AgPbI3 [P-31m] was studied in r2SCAN+rVV10, where its theoretical density equals 6.00 g/cm3 and its E_coh per atom equals 2.65 eV atom⁻¹.
Within r2SCAN, LuRh2Ge2 [I4/mmm] is found to have a theoretical density of 10.28 g/cm3, an energy relative to competing phases of 25 meV/atom, an E_coh per atom of 5.47 eV atom⁻¹ and a DOS(E_F) of 0.45 per eV per atom.
Within PBEsol, Ta3O7F [Cmm2] is found to have a net magnetic moment μ of 0.00 μB per atom.
AlBNAs [R3m] (-2% uniaxial strain along [0001]) was studied in PBE+rVV10L, where its strain energy equals 5.409 meV/atom and its uniaxial stress (tension positive) equals -6.853 GPa.
Within r2SCAN, HfPd [Cmcm] is found to have an E_form of -0.68 eV atom⁻¹. Experimentally, it has a formation enthalpy of -134.8 kJ/mol (high-temperature mixing calorimetry at 1400 K).
Within PBEsol, wurtzite InSb (+0.75% shear strain between [0001] and [11-20]) is found to have a lowest zone-center optical phonon frequency (negative if imaginary) of 28.35 cm⁻¹.
CaNiO3 [C2/c] (no spin) was studied in r2SCAN+U, where its V/N equals 10.9 Å³ per atom.
Within r2SCAN, half-Heusler ScNiSb is found to have a theoretical density of 6.67 g/cm3 and an E_coh per atom of 4.73 eV atom⁻¹.
Within PBE+D3(BJ), a two-dimensional structure of NbSn2Se6 [C2/m] (2 layers) is found to have a cleavage energy E_cl of 0.40 J m-2.
Within PBE, cubic Laves phase HfW2 (+0.5% uniaxial strain along [111]) is found to have a V/N of 18.5 Å³ per atom. In the lab, unstrained HfW2 (Fd-3m) shows a volume of 18.16 Å³/atom (diffraction).
Within PBEsol, LiZn [Pmma] is found to have a theoretical density of 4.229 g/cm3, an avg. NN distance r_NN of 2.622 Å, a mean bond length at the Li site for 12-fold coordination of 2.727 Å and a mean bond length at the Zn site for 12-fold coordination of 2.719 Å.
Within HSE06 with PBEsol spin-orbit shift, WSe2, doped with 10^20.3 cm⁻³ Nb, grown at 1100 °C with anion share 0.8 is found to have an acceptor ionization energy E_A of 0.139 eV.
Within SevenNet-0 (machine-learned potential), V2TaMoO8 [Cmmm] is found to have a bulk elastic modulus of 184 GPa.
Within r2SCAN+rVV10, Nb4NiP [P4/mcc] is found to have a V/N of 15.5 Å³ per atom.
Pd [Fm-3m] (+1.5% biaxial strain in the (001) plane) was studied in PET-OMat-S (machine-learned potential), where its V/N equals 15.4 Å³ per atom. As measured, unstrained Pd (Fm-3m) has a volume of 14.71 Å³/atom (diffraction).
InGaAlP3 [P3m1] was studied in GFN1-xTB (tight binding) (remark: without LO-TO splitting), where its highest optical phonon frequency at Γ equals 379 cm⁻¹.
Within PET-OMAD-S (machine-learned potential), TaVWN3 [Amm2] is found to have an E_form of -1.03 eV atom⁻¹.
Within PBE, SrAgAs [P63/mmc] is found to have a theoretical density of 5.87 g/cm3, an energy relative to competing phases of -75 meV/atom, an E_coh per atom of 3.17 eV atom⁻¹ and a DOS(E_F) of 0.01 per eV per atom.
hcp Mg [P63/mmc] was studied in r2SCAN, where its ρ(300 K) equals 4.1 uOhm cm. When Mg (P63/mmc) is measured, the resistivity is 4.4 μΩ cm (hcp).
Within HSE06 with spin-orbit coupling, WICl3 [Immm] is found to have a calculated energy gap of 1.00 eV.
γ-TiAl (at 4 GPa) was studied in LDA, where its V/N equals 14.9 Å³ per atom.
Within r2SCAN, Cr3IrN [Pm-3m] is found to have an E_form of -0.35 eV atom⁻¹.
Within HSE06, Tl3Zr2Br9 [P63/m] is found to have a calculated energy gap of 1.47 eV.
ordered Rb0.5Na1.5Hg [P6/mmm] was studied in r2SCAN, where its E_form equals -0.14 eV atom⁻¹.